According to DFT-r2SCAN, monoclinic Cr1 Rh2 Te4 (#12) has an atomic volume of 23.4 Å^3/atom.

According to r²SCAN-L, MnP-type WP (Pnma) has an atomic volume of 14.8 Å^3/atom. Experimentally, it has a volume of 14.39 Å³/atom (diffraction).

According to SCAN, tetragonal Al3 As5 B2 (#119) has an atomic volume of 18.9 Å^3/atom.

According to DFT-HSE06, hexagonal Ba1 Mg1 O1 Po1 (#186) (+1% (0001) biaxial strain) has an atomic volume of 28.8 Å^3/atom.

According to r²SCAN+rVV10, monoclinic Cl2 Pt1 Te1 (#11) has an atomic volume of 25.3 Å^3/atom.

According to r²SCAN+U, monoclinic Ce1 Na3 O6 Y2 (#12) has an atomic volume of 14.4 Å^3/atom.

At the DFT-r2SCAN level, rhombohedral Cd1 Hf1 N2 (#166) shows an atomic volume of 14.9 Å^3/atom.

According to PET-MAD-S 1.6 (machine-learned potential), rhombohedral Ag1 Ca1 Pd1 Zn1 (#160) has an atomic volume of 20.7 Å^3/atom.

At the r²SCAN+rVV10 level, monoclinic Ce1 K1 Li1 Se3 (#11) shows an atomic volume of 28.4 Å^3/atom.

According to r²SCAN+rVV10, cubic Ba1 Ir4 Sb12 (#204) has an atomic volume of 24.4 Å^3/atom.

At the r²SCAN+rVV10 level, Cs2PdAs (Cmcm) shows an atomic volume of 33.3 Å^3/atom.

At the SevenNet-l3i5 (machine-learned potential) level, CaBi2TiO6 (R3) (at 16 GPa) shows an atomic volume of 12.5 Å^3/atom.

At the PET-OMAD-S (machine-learned potential) level, AgSc2AsSe2 (I-4m2) shows an atomic volume of 26.8 Å^3/atom.

According to DFT-r2SCAN, orthorhombic B4 Mo1 Ni2 Ta3 (#38) has an atomic volume of 10.9 Å^3/atom.

At the r²SCAN+D4 level, tetragonal Al2 In3 Sb5 (#119) shows an atomic volume of 32.4 Å^3/atom.

According to DFT-r2SCAN, monoclinic C1 Si5 (#12) has an atomic volume of 16.5 Å^3/atom.